## wurtzite MgTe, using the r2SCAN-rVV10 relaxed structure
r²SCAN0 results
computed least direct gap: 4.42 eV
expt.: band gap 3.49 eV (β, wurtzite, direct)

## PdGa₅ (I4/mcm)
r2SCAN results
electron phonon coupling lambda: 0.50
three lowest branches share of lambda: 22 %
superconducting temperature: 0.77 K
superconducting temperature anisotropic: 0.79 K
superconducting temperature by McMillan's formula: 0.91 K
superconducting temperature by Allen and Dynes formula: 0.93 K
expt.: electron–phonon coupling constant 0.49 (single crystal, by McMillan's formula, inverted McMillan formula), superconducting temperature 1.6 K (by magnetisation and heat capacity)

## Sr3Ru2O7 (I4/mmm), neutral O vacancy, site 8g at 0 0.5 0.1, O-rich
r2SCAN results
unrelaxed formation energy: 4.25 eV
change of net moment: 0.2 μB

## beta-Si₃N₄, defect pair of a titanium-on-silicon substitution and a phosphorus-on-silicon substitution
HSE06 results
remark: some electrons of P_Si–Ti_Si(-4) may be the host's own; P_Si–Ti_Si(-4) may not be converged
net spin moment (charge -4): 1 μB